BiAlBr6 (P-1)
functional: DFT (PBE)
net magnetization: 0.00 Bohr magnetons per atom

Co5S4 (P-43m)
functional: r2SCAN meta-GGA
largest atomic magnetic moment: 2.10 μ_B
net magnetization: 0.57 T
Fermi-level spin polarization magnitude: 98 %

tetragonal Ga2NiRu (P4/mmm), shear strain of +3% between the [100] and [001] directions
functional: r2SCAN meta-GGA
theoretical band gap Eg: 0.00 eV

(001)-oriented monoclinic Ge2Si3 surface (C2/m), hydrogen-terminated film, 16.1 Å thick
functional: HSE06@PBE
surface electron affinity: 3.46 eV

monoclinic SnCdK2S4 (Pc)
functional: r2SCAN meta-GGA
density: 3.16 g cm⁻³
energy relative to competing phases: 17 meV per atom
cohesive energy per atom: 3.25 eV atom⁻¹
experimental value: SnCdK2S4 (monoclinic): density 3.209 g/cm³ (X-ray density)

cubic SnLa3 (Pm-3m)
functional: r2SCAN meta-GGA
largest atomic magnetic moment: 0.18 μ_B
net magnetization: 0.08 T
Fermi-level spin polarization magnitude: 8 %
energy of the lowest non-ferromagnetic order relative to the ferromagnetic state: 1 meV per magnetic atom

trigonal LaGe2 (P-3m1)
functional: DFT (PBEsol)
density: 6.78 g cm⁻³
density of states at the Fermi energy: 0.65 per eV per atom
experimental value: LaGe2 (α-ThSi2 type, I41/amd): density 7.059 g/cm³ (pycnometric)

rhombohedral SnCd2GeO6 (R3), +0.8% biaxial strain parallel to (0001)
functional: HSE06@PBE
theoretical band gap Eg: 2.50 eV

hexagonal EuSi2 (P6/mmm)
functional: r2SCAN meta-GGA
bulk elastic modulus: 67 GPa

Ce2Ni2Sn (Immm)
functional: r2SCAN meta-GGA
density: 8.12 g cm⁻³
energy relative to competing phases: 53 meV per atom
cohesive energy per atom: 4.60 eV atom⁻¹
density of states at the Fermi energy: 1.20 per eV per atom

2H-InAgO2 (P63/mmc)
functional: HSE06@PBE
theoretical minimum vertical band gap: 2.539 eV
experimental value: InAgO2 (3-layer polytype, R-3m): smallest direct gap 3.0 eV (powder, diffuse reflectance)

monoclinic Fe2ZnRb4GeS8 (P2)
functional: r2SCAN meta-GGA
largest atomic magnetic moment: 2.94 μ_B
net magnetization: 0.16 T

tetragonal SnNa2F6 (P42/mnm)
functional: r2SCAN+rVV10
formation energy from the elements: -2.97 eV atom⁻¹

tetragonal YB3 (P4/mbm)
functional: DFT (PBE)
density: 4.33 g cm⁻³
energy relative to competing phases: 173 meV per atom
cohesive energy per atom: 6.17 eV atom⁻¹
density of states at the Fermi energy: 0.28 per eV per atom

ZnSe
functional: DFT (PBEsol)
lattice parameter a: 5.638 Å
density: 5.350 g cm⁻³
average nearest-neighbor distance: 2.441 Å
shortest Zn–X distance (X any atom): 2.441 Å
experimental value: a = 5.661 Å (zincblende, 298 K), density 5.266 g/cm³ (cubic, 300 K)

fluorite-type PtAl2 (Fm-3m), +4.5% biaxial strain in the (110) plane
functional: DFT (PBEsol)
minimum optical phonon frequency ω_min at the Γ point (imaginary modes negative): 208.4 1/cm

trigonal SnMgAg2Y2 (P3m1), (1+1) SL
functional: AM05
remark: doubtful: it includes the strain energy of another functional's geometry
formation energy from the elements: -0.37 eV atom⁻¹

orthorhombic YO2H (Pmn21)
functional: HSE06 hybrid DFT
net magnetization: 0.00 Bohr magnetons per atom

orthorhombic TaCsS3 (Cmc21)
functional: r2SCAN+rVV10
density: 4.94 g cm⁻³
energy relative to competing phases: -41 meV per atom
cohesive energy per atom: 5.04 eV atom⁻¹

monoclinic NbLaBa2O6 (C2/m), neutral niobium-on-lanthanum antisite (Nb(La)), 40-site supercell, all Δμ = 0 relative to the elemental phases
functional: r2SCAN meta-GGA
formation energy: 3.13 eV

tetragonal PdRb3C2F (P4/mmm)
functional: r2SCAN+rVV10 with independent particles and HSE06's gap, where absorption reaches 1 per μm
remark: by direct transitions alone, 0.25 eV above the indirect gap
photon energy at which the absorption coefficient reaches 1 μm⁻¹: 2.19 eV

B2 TiRu (Pm-3m)
functional: DFT (PBE)
DOS within ~0.2 eV of EF: 0.270 states/eV per atom
Fermi velocity averaged over the Fermi surface: 6.315 10⁵ m/s

Ba2ClF3 (Pn-3m)
functional: DFT (PBEsol)
ε∞ (isotropic average): 2.580
isotropically averaged refractive index n(λ → ∞): 1.606
optical birefringence (extraordinary minus ordinary): 0.000

P impurity in Al6Ga30N36
functional: HSE06 with charge correction, and PBE+U band edges corrected to HSE06
Et − Ev: 0.3979 eV
photoluminescence energy: 2.92 eV

tetragonal CsBF4 (I41/amd)
functional: r2SCAN+rVV10
atomic volume: 16.4 Å³ per atom
experimental value: CsBF4 (Pnma): volume 18.14 Å³/atom (diffraction)

Na3CoF6 (P21/c), no spin
functional: r2SCAN+U
atomic volume: 11.6 Å³ per atom

hexagonal K3Bi (P63/mmc)
functional: HSE06 hybrid DFT
theoretical band gap Eg: 0.49 eV

rhombohedral Al2ZnS4 (R-3m), gap: HSE06, wavelength: 589, thickness: 500
functional: an independent-particle absorption spectrum (r2SCAN, shifted to HSE06's gap)
theoretical energy of the absorption threshold above the fundamental gap: 1.19 eV
589 nm refractive index: 2.35
optical anisotropy Δn (589 nm): 0.076

tetragonal Al8Fe4Nb (I4/mmm), transition: Curie
functional: PBE linear response, Monte Carlo
TC from linear-response Jij: 161 K

(11-20)-oriented hexagonal Pd9P surface (P-62m)
functional: r2SCAN meta-GGA
surface formation energy: 1.48 J/m2

tetragonal ReNCl4 (I4)
functional: r2SCAN+rVV10
density: 4.20 g cm⁻³
energy relative to competing phases: 108 meV per atom
cohesive energy per atom: 3.65 eV atom⁻¹

Li3CuF6 (R3)
functional: r2SCAN meta-GGA
remark: the magnetic order is undecided
largest atomic magnetic moment: 1.22 μ_B
net magnetization: 0.25 T
energy of the lowest non-ferromagnetic order relative to the ferromagnetic state: 0.0 meV per magnetic atom